The first ionisation energy of tantalum is 7.55 eV.

For tungsten, the first ionisation energy is 7.86 eV.

What is the first ionisation energy of rhenium? It is 7.83 eV.

Osmium has a first ionisation energy of 8.44 eV.

What is the first ionisation energy of iridium? It is 8.97 eV.

The measured first ionisation energy of platinum is 8.96 eV.